Q: What does r2SCAN+rVV10 with HSE06 band edges give for P-4m2 AlInAs2(100) [zincblende (110)] covered by Pm-3m TiRu(100), lattice match 3 (remark: this method failed a lab check: a barrier's change between two metals on one substrate)?
A: The electron barrier is 0.635 eV and the hole barrier is 0.763 eV.

Q: What does r2SCAN+SOC give for chalcopyrite GaAlAs2 (space group I-42d, no. 122)?
A: The undoped conductivity over relaxation time (a, 900 K) is 0.00035 ×10¹⁸ per Ω m s and the undoped conductivity over relaxation time (c, 900 K) is 0.00034 ×10¹⁸ per Ω m s.

Q: What does r2SCAN+rVV10 give for rhombohedral Ba2PtGa (space group R3m, no. 160)?
A: The colour CIELAB (L*) is 78, the colour CIELAB (a*) is -5, the colour CIELAB (b*) is 12 and the colour CIELAB (C*) is 13.

Task: estimate the r²SCAN result for tetragonal Cs4Ca3H10 (space group I4/mmm, no. 139).
Answer: volume 21 Å³/atom

Task: estimate the r²SCAN result for Na2PuO3 (space group C2/c).
Answer: electron mass (along a) 5.5 m_e and electron mass (along b) 7.0 m_e

Task: estimate the r²SCAN result for monoclinic Nb2V2W3 (space group C2/m, no. 12).
Answer: quadrupole coupling size (V) 1.23 MHz and highest NQR line (V) 0.251 MHz

Q: What does r2SCAN+DMFT at 600 K with a fixed double counting give for hexagonal MnOs3 (space group P6_3/mmc, no. 194)?
A: The magnetic ions' share of the states at the poorer edge of the gap by DMFT, taken as 0 if there is no gap or a wide band sets it is 0.00 % and the mean lasting moment of the Mn atoms by DMFT is 0.34 μB.

Task: estimate the GAM result for the (1 0 0) facet of monoclinic Fe3Pt2Ni (space group C2/m, no. 12) (19.2 Å thin film).
Answer: density of states within about 0.2 eV of the Fermi level 0.761 states/eV per atom, spin polarisation near the Fermi level -63.52 % and largest spin moment on one atom 3.068 μB

Q: What does GGA-PBEsol give for tetragonal PbMoO4 (space group I4_1/a, no. 88) (under an applied pressure of 16 GPa)?
A: The elastic constant C44 is 25.03 GPa.
Experiment gives PbMoO4 (I41/a) at ambient pressure a C44 of 26.7 GPa (experiment of Coquin 1971).

Task: estimate the r²SCAN result for rhombohedral CaBiRh2O6 (space group R3, no. 146).
Answer: electrons per atom (filled shells, Bi 6s) 1.7, band centre from the Fermi level (filled shells, Bi 6s) -9.01 eV, electrons per atom (filled shells, Bi 6p) 1.3, band centre from the Fermi level (filled shells, Bi 6p) -4.76 eV, electrons per atom (filled shells, Rh 4d) 7.2 and band centre from the Fermi level (filled shells, Rh 4d) -2.90 eV

Q: What does HSE give for hydrogen at an interstitial site in orthorhombic BeSnAsP (space group I2_12_12_1, no. 24)?
A: The transition level above valence band (+1/-1) is 0.93 eV and the transition level below conduction band (+1/-1) is 0.44 eV.

Q: What does r2SCAN+rVV10 give for monoclinic RbNaBeBr4 (space group P2_1/m, no. 11)?
A: The mean electron mass is 0.35 m_e.

Q: What does r2SCAN+SOC give for Ba2ScTaS6 (space group P21/c) (remark: The undoped crystal's own electrons and holes change the coefficient by 10 μV/K or more up to 10¹⁹ per cm³ at 900 K, and the second set's often at heavier doping and lower temperature too. Those values, of which some even have their sign reversed, hang on the gap, and on giving electrons and holes the same relaxation time. r2SCAN usually makes a gap too narrow. HSE06 gives these bands a gap of 1.47 eV)?
A: The undoped conductivity over relaxation time (600 K) is 0.00075 ×10¹⁸ per Ω m s and the undoped conductivity over relaxation time (900 K) is 0.043 ×10¹⁸ per Ω m s.

Task: estimate the r²SCAN result for cubic MgZrNiCu (space group F-43m, no. 216).
Answer: interband ε2 (0.5 eV) 82, interband ε2 (0.75 eV) 36, interband ε2 (1 eV) 20, interband ε2 (1.25 eV) 13, interband ε2 (1.5 eV) 11 and interband ε2 (2 eV) 16

Q: What does r²SCAN give for SrMgH4 (space group Cmc21)?
A: The rms displacement at 298 K (Sr, a) is 0.086 Å, the rms displacement at 298 K (Sr, b) is 0.137 Å, the rms displacement at 298 K (Sr, c) is 0.115 Å, the rms displacement at 298 K (Mg, a) is 0.099 Å, the rms displacement at 298 K (Mg, b) is 0.099 Å and the rms displacement at 298 K (Mg, c) is 0.097 Å.

Q: What does GGA-PBEsol give for tetragonal Sr2NaLaIr (space group P4/mmm, no. 123)?
A: The resistivity times mean free path, ρλ (in the basal plane) is 28.62 10⁻¹⁶ Ω m², the resistivity times mean free path, ρλ (along c) is 29.08 10⁻¹⁶ Ω m², the Poisson's ratio (Hill average) is 0.279, the longitudinal speed of sound in a polycrystal is 3.420 km/s, the transverse speed of sound in a polycrystal is 1.894 km/s and the elastic Debye temperature is 185.4 K.

Task: estimate the r²SCAN result for Zr2VCN (space group C2).
Answer: energy of formation -1.0 eV/atom

Q: What does GAM give for Y2Zr2PbSb (space group Imma)?
A: The energy of formation is -0.4 eV/atom.

Q: What does r²SCAN give for tetragonal K3VO4 (space group I-42m, no. 121)?
A: The energy above hull is 71 meV/atom, the cohesive energy is 4.62 eV/atom and the density is 2.40 g/cm³.

Task: estimate the r2SCAN+rVV10 result for cubic Fr2Pb2O3 (space group I2_13, no. 199).
Answer: energy above hull 0.0 meV/atom, density 7.90 g/cm³ and formation energy with spin-orbit coupling -1.333 eV/atom

Task: estimate the r2SCAN with HSE06 band edges result for hydrogen at an interstitial site in wurtzite-derived Zn3WN4 (defect formation energy minimized over growth conditions).
Answer: formation energy with Fermi level in mid gap 1.50 eV

Q: What does r2SCAN+rVV10 give for BaGeS2 (space group P21/c)?
A: The field gradient Vzz (Ba) is 8.77 ×10²¹ V/m², the field gradient's asymmetry (Ba) is 0.31, the quadrupole coupling size (Ba) is 50.1 MHz, the highest NQR line (Ba) is 25.4 MHz, the field gradient Vzz (Ge) is -12.7 ×10²¹ V/m² and the field gradient's asymmetry (Ge) is 0.42.

Task: estimate the r2SCAN+rVV10 result for orthorhombic C5H2Cl2N4 (space group P2_12_12_1, no. 19).
Answer: energy above hull 179 meV/atom, cohesive energy 5.04 eV/atom and density 1.84 g/cm³

Task: estimate the r²SCAN result for hexagonal CoAl6Ge2 (space group P-62m, no. 189).
Answer: volume 16 Å³/atom